Simulation summary

Compound, Space group, Case, Method, Result, measured
K3LiV2Cl9, C2/m, -, r2SCAN+U, energy above hull 33 meV/atom; states at Fermi level 0.26 per eV per atom; unenhanced Sommerfeld coefficient 9.0 mJ/(mol K²); density 2.52 g/cm³, -
Ti4Ir2Co4NiPtAl4, I-42m, -, PBEsol+DMFT, electronic heat capacity coefficient γ 67.20 mJ/(mol K²), -
RuNbO4, I41md, -, DFT (r2SCAN), isochoric heat capacity (50 K) 11.4 J/(mol K); isochoric heat capacity (100 K) 39.0 J/(mol K); isochoric heat capacity (200 K) 85.8 J/(mol K); isochoric heat capacity (298 K) 111.6 J/(mol K); isochoric heat capacity (600 K) 137.4 J/(mol K); isochoric heat capacity (1000 K) 145.2 J/(mol K), -
TiAl3N4, Pm-3m, -, PET-OMAD-S (machine-learned potential), mean linear thermal expansion coefficient at 300 K 10.95 10⁻⁶/K; mean Grüneisen parameter at 300 K 2.640; heat capacity at constant pressure at 300 K 136.32 J/(mol K); entropy at 298.15 K 88.40 J/(mol K), -
La6Ge2AsSe3, C2/m, -, r2SCAN+rVV10, energy above hull 0.0 meV/atom; cohesive energy 5.56 eV/atom; states at Fermi level 0.21 per eV per atom; unenhanced Sommerfeld coefficient 6.1 mJ/(mol K²); density 6.07 g/cm³, -
Rh5Zn4In, P4/mmm, -, DFT (r2SCAN), energy above hull 6 meV/atom; cohesive energy 4.01 eV/atom; states at Fermi level 0.41 per eV per atom; unenhanced Sommerfeld coefficient 9.6 mJ/(mol K²); density 10.63 g/cm³, -
PtNi2Ga, P4/mmm, -, PBEsol+DMFT, electronic heat capacity coefficient γ 22.668 mJ/(mol K²), -
CrB-type NiB, -, under uniaxial strain of -4.5% in the [010] direction, PBEsol+DMFT, electronic heat capacity coefficient γ 1.480 mJ/(mol K²), -
NbP2, C2/m, under uniaxial strain of +2.4% in the [010] direction, PBEsol+DMFT, electronic heat capacity coefficient γ 0.462 mJ/(mol K²), -
ScFeZn, Imma, -, DFT (r2SCAN), energy above hull 91 meV/atom; cohesive energy 3.58 eV/atom; states at Fermi level 0.64 per eV per atom; unenhanced Sommerfeld coefficient 4.50 mJ/(mol K²); density 5.86 g/cm³, -
V2AlC MAX phase, -, -, "r2SCAN+DMFT at 600 K with a fixed double counting, paramagnetic", "paramagnet's gap by DMFT 0.0 eV; mass enhancement by DMFT 1.21; electronic heat capacity coefficient γ by DMFT, per formula unit 7.0 mJ/(mol K²); largest instantaneous local moment along one axis by DMFT 1.77 μB; paramagnet's largest lasting local moment along one axis by DMFT 0.09 μB", "band gap 0 eV (MAX phase, a metal, no gap), Sommerfeld coefficient 9.08 mJ/(mol K²) (MAX phase, low-temperature heat capacity)"
Rh6B3As, P21/m, -, DFT (r2SCAN), energy above hull 73 meV/atom; cohesive energy 5.77 eV/atom; states at Fermi level 0.45 per eV per atom; unenhanced Sommerfeld coefficient 10.6 mJ/(mol K²); density 9.83 g/cm³, -
Hf2IrAl8, P4/mmm, -, DFT (r2SCAN), energy above hull 30 meV/atom; cohesive energy 4.96 eV/atom; states at Fermi level 0.33 per eV per atom; unenhanced Sommerfeld coefficient 8.5 mJ/(mol K²); density 6.87 g/cm³; formation energy with spin-orbit coupling -0.541 eV/atom, -
SrMg3Ge2, Pn-3m, -, DFT (r2SCAN), mean linear thermal expansion coefficient at 300 K 19.94 10⁻⁶/K; mean Grüneisen parameter at 300 K 1.709; heat capacity at constant pressure at 300 K 147.36 J/(mol K); entropy at 298.15 K 223.08 J/(mol K), -
Ti2S, P63/mmc, -, PBEsol+DMFT, electronic heat capacity coefficient γ 5.502 mJ/(mol K²), -
Hf2PdSb3, P-4m2, -, PBEsol+DMFT, electronic heat capacity coefficient γ 6.666 mJ/(mol K²), -
MgZrPdAg, F-43m, -, PET-OMAD-S (machine-learned potential), lowest optical phonon at the zone centre (negative if imaginary) 85.73 cm⁻¹; mean linear thermal expansion coefficient at 300 K 14.10 10⁻⁶/K; mean Grüneisen parameter at 300 K 2.099; heat capacity at constant pressure at 300 K 97.68 J/(mol K); entropy at 298.15 K 154.60 J/(mol K), -
LiEu2Pd4Si3, P-4m2, -, DFT (r2SCAN), energy above hull 0.0 meV/atom; cohesive energy 4.44 eV/atom; states at Fermi level 0.74 per eV per atom; unenhanced Sommerfeld coefficient 17.3 mJ/(mol K²); density 7.59 g/cm³, -
MgRuSn, Imma, -, DFT (r2SCAN), energy above hull 55 meV/atom; cohesive energy 3.92 eV/atom; states at Fermi level 0.41 per eV per atom; unenhanced Sommerfeld coefficient 2.88 mJ/(mol K²); density 6.71 g/cm³; formation energy with spin-orbit coupling -0.160 eV/atom, -
Ag3Sn, P63/mmc, -, DFT (r2SCAN), energy above hull 24 meV/atom; cohesive energy 2.94 eV/atom; states at Fermi level 0.26 per eV per atom; unenhanced Sommerfeld coefficient 2.48 mJ/(mol K²); density 9.74 g/cm³; formation energy with spin-orbit coupling 0.026 eV/atom, "Ag3Sn (Pmmn): density 9.83 g/cm³ (aged filings), formation enthalpy -18.8 kJ/mol (extrapolated from measurements at 327 to 427 K, at 298 K, by electromotive force measurements)"
La2Co2NiPt, Pmma, "Pmma chemical order, 0% hetero-pairs", PBEsol+DMFT, electronic heat capacity coefficient γ 33.744 mJ/(mol K²), -
CrRh5, Cmmm, -, DFT (r2SCAN), energy above hull 1 meV/atom; cohesive energy 5.22 eV/atom; states at Fermi level 0.97 per eV per atom; unenhanced Sommerfeld coefficient 13.68 mJ/(mol K²); density 11.52 g/cm³, -
NbGeAs, I4mm, -, PBEsol+DMFT, electronic heat capacity coefficient γ 3.459 mJ/(mol K²), -
TaWCr2, Fm-3m, -, PBEsol+DMFT, electronic heat capacity coefficient γ 6.836 mJ/(mol K²), -